formula, space group, case, theory, remark, result, observed
w-boron nitride, -, +1.5% [1-100]/[0001] shear strain, DFT-PBEsol, -, bulk modulus 386 GPa, "unstrained BN (wurtzite, P63mc): bulk modulus 400 GPa (300 K)"
HfCl2F2, P2/c, -, "r2SCAN, of the electrons alone, at long wavelengths", -, birefringence 0.167; refractive index 1.606, -
MgCo2Ni2Ga3, #123, -, DFT-r2SCAN, -, volume 12.3 Å³ per atom, -
Hg3Se, #123, "wavelength: 633, thickness: 10", "r2SCAN, for the best-conducting or the mean polarisation", -, energy of the lowest plasmon for the best-conducting or the mean polarisation 7.58 eV, -
Ge2TeSe, #8, -, rev-vdW-DF2, -, density 5.76 g/cm³; energy above competing phases 9 meV/atom, -
Lu4S5, #87, -, DFT-r2SCAN, -, width of the clear window above the lowest plasmon 0.90 eV; width of the hyperbolic range of photon energy 0.00 eV; chroma C* 42; lightness L* 39; redness a* 42; yellowness b* -1, -
zinc-blende ZnSe, -, "(111) biaxial strain, ε = +2%", LAK, -, volume 24.5 Å³ per atom, unstrained ZnSe (F-43m): volume 22.55 Å³/atom (diffraction)
gold(I) sulfate (Au2SO4), #21, -, DFT-HSE06, -, theoretical band gap 2.10 eV, -
MoO3·H2O, #9, -, r2SCAN+rVV10, -, theoretical least direct gap 3.26 eV, -
Heusler Ru2MnGa, -, -, DFT-r2SCAN, -, density 10.26 g/cm³; energy above competing phases -73 meV/atom; cohesive energy 5.00 eV/atom; states at Fermi level 0.43 per eV per atom, -
LiSr2ReO6, #87, -, DFT-PBE, -, density 6.13 g/cm³; cohesive energy 5.51 eV/atom, -
RbCoS2, C2/c, -, DFT-r2SCAN, -, magnetic moment 0.12 μB per atom, -
Sr2ZnMoO6, #87, -, DFT-r2SCAN, -, volume 12.4 Å³ per atom, volume 12.46 Å³/atom (diffraction)
Li2AlGaTe4, #82, -, DFT-HSE06, doubtful: it includes the strain energy of another functional's geometry, energy of mixing from LiGaTe2 and LiAlTe2 in the I-42d structure 0.493 meV/atom, -
K2HgTiO4, Amm2, -, DFT-r2SCAN, -, formation energy -1.97 eV per atom, -
KSbS2, #7, -, HSE06+D3, -, formation energy -0.79 eV per atom, -
ZrTaTe6, P21/m, -, r2SCAN+rVV10, -, density 7.60 g/cm³; energy above competing phases 22 meV/atom; cohesive energy 4.23 eV/atom; states at Fermi level 0.24 per eV per atom, -
Zr3Sb, #82, -, DFT-r2SCAN, -, density 7.07 g/cm³; energy above competing phases -18 meV/atom; cohesive energy 5.48 eV/atom; states at Fermi level 0.60 per eV per atom, -
normal spinel magnesium aluminum oxide, -, under an applied pressure of 1.5 GPa, DFT-PBEsol, -, lowest optical phonon at the zone centre (negative if imaginary) 254.5 cm⁻¹; mean lattice thermal conductivity at 300 K 36.04 W/(m K); mean lattice thermal conductivity at 300 K with a single isotope of each element 36.48 W/(m K), "MgAl2O4 (spinel, Fd-3m) at ambient pressure: thermal conductivity 14.6 W/(m K) (300 K)"
Ir2CuAl, #156, -, DFT-PBEsol, -, "resistivity times mean free path, ρλ (mean over directions) 9.829 10⁻¹⁶ Ω m²; resistivity times mean free path, ρλ (in the basal plane) 8.813 10⁻¹⁶ Ω m²; resistivity times mean free path, ρλ (along c) 12.78 10⁻¹⁶ Ω m²; Poisson's ratio (Hill average) 0.285; longitudinal speed of sound in a polycrystal 5.231 km/s; transverse speed of sound in a polycrystal 2.869 km/s", -
K2BrClF2, #63, "gap: HSE06, wavelength: 532, thickness: 500", "r2SCAN+rVV10 with independent particles and HSE06's gap, where absorption reaches 1 per μm", "by direct transitions alone, 0.15 eV above the indirect gap", photon energy at which absorption reaches 1 per μm 4.70 eV, -
Tb2NiSb4, P-4m2, -, DFT-r2SCAN, -, density 8.20 g/cm³; energy above competing phases 32 meV/atom; states at Fermi level 0.43 per eV per atom, -
K3Nb3O6(BO3)2, #157, -, DFT-r2SCAN, -, density 3.82 g/cm³; energy above competing phases -10 meV/atom; cohesive energy 6.16 eV/atom, -
Zr3NiSi3, C2/m, -, DFT-r2SCAN, -, magnetic moment 0.00 μB per atom, -